Simulation summary

Compound & Space group & System & Method & Remark & Result & experimental value \\
\hline
Ga16La16O47Se & C2 & - & HSE06 hybrid DFT & - & calculated band gap 4.33 eV & - \\
SrFeO3 & Pm-3m & start: HSE06 & DFT (HSE06) & - & band gap of the HSE06 run from which G0W0 starts 0.26 eV & - \\
Ga2IrRhLa & I-4m2 & - & r2SCAN meta-GGA & - & states at Fermi level with spin-orbit coupling 0.41 per eV per atom & - \\
In2Zn2CdO6 & R3m & 2.5 GPa & MACE-MPA-0 (machine-learned potential) & without LO-TO splitting & top optical phonon 643 cm⁻¹ & - \\
NiVNb & Amm2 & - & r2SCAN meta-GGA & - & reflectance (450 nm) 61 %; reflectance (550 nm) 60 %; reflectance (633 nm) 62 %; reflectance (650 nm) 62 % & - \\
Ag7CuMg8Sb8 & F-43m & - & r2SCAN+rVV10 & - & net moment 0.00 μB per atom & - \\
In4ZnTi5 & P4/mmm & - & r2SCAN meta-GGA & metallic, and in good metals electrons carry most of the heat & bulk over shear modulus 1.58; longitudinal sound speed 5.19 km/s; transverse sound speed 3.04 km/s; mean sound speed 3.37 km/s; Debye temperature 380 K; minimum lattice thermal conductivity 0.90 W/(m K) & - \\
Th2TlRb3Se6 & C2/m & - & r2SCAN+rVV10 & - & nearest neighbours (Th–Se) 2.75 Å; nearest neighbours (Tl–Se) 3.23 Å; nearest neighbours (Rb–Se) 3.31 Å & - \\
suredaite (SnPbS3) & - & - & r2SCAN with spin–orbit coupling & The undoped crystal's own electrons and holes change the coefficient by 10 μV/K or more up to 10¹⁸ per cm³ at 900 K, and the second set's often at heavier doping and lower temperature too. Those values hang on the gap, and on giving electrons and holes the same relaxation time. r2SCAN usually makes a gap too narrow. HSE06 gives these bands a gap of 1.56 eV & undoped conductivity over relaxation time (a, 600 K) 8.9e-05 ×10¹⁸ per Ω m s; undoped conductivity over relaxation time (a, 900 K) 0.0072 ×10¹⁸ per Ω m s; undoped conductivity over relaxation time (b, 600 K) 0.00017 ×10¹⁸ per Ω m s; undoped conductivity over relaxation time (b, 900 K) 0.013 ×10¹⁸ per Ω m s; undoped conductivity over relaxation time (c, 600 K) 9.2e-05 ×10¹⁸ per Ω m s; undoped conductivity over relaxation time (c, 900 K) 0.0069 ×10¹⁸ per Ω m s & - \\
Hg2GeSiAs4 & I-4 & - & r2SCAN+rVV10 & may be too low, without LO-TO splitting & highest phonon frequency 388 cm-1 & - \\
Ir3InBa4O12 & C2/m & (001) slab, top layer In, then O & r2SCAN meta-GGA & - & work function 4.88 eV & - \\
AlInAuCa & Cmc2_1 & - & r2SCAN meta-GGA & - & field gradient Vzz (Ca) 2.31 ×10²¹ V/m²; field gradient's asymmetry (Ca) 0.75; quadrupole coupling size (Ca) 2.28 MHz; highest NQR line (Ca) 0.460 MHz; field gradient Vzz (In) -3.78 ×10²¹ V/m²; field gradient's asymmetry (In) 0.61 & - \\
K2NaInCl6 & P21/c & - & r2SCAN+rVV10 & - & mean electron mass 0.77 electron masses & - \\
La4KTe5 & Immm & - & r2SCAN+rVV10 & - & mean interband ε2 from 800 to 2500 nm 9.0 & - \\
TlCsHI3 & Cmcm & - & r2SCAN+rVV10 & - & field gradient Vzz (Cs) 4.46 ×10²¹ V/m²; field gradient's asymmetry (Cs) 0.60; quadrupole coupling size (Cs) 0.370 MHz; highest NQR line (Cs) 0.076 MHz; field gradient Vzz (Tl) -19.4 ×10²¹ V/m²; field gradient's asymmetry (Tl) 0.18 & - \\
gamma-nickel orthosilicate & - & - & vdW-DF2 & - & isotropic shear modulus 83.7 GPa; isotropic Young's modulus 217 GPa; isotropic Poisson's ratio 0.297; elastic constant C11 289 GPa; elastic constant C12 123 GPa; elastic constant C13 123 GPa & shear modulus = 106 GPa (spinel, single crystal, 298 K), C11 = 366 GPa (single crystal, 293 K, Brillouin spectroscopy), C12 = 155 GPa (single crystal, 293 K, Brillouin spectroscopy); Ni2SiO4 (olivine, Pnma): Poisson's ratio = 0.29 (single crystal, 298 K, Hill average of single-crystal constants, Brillouin scattering) \\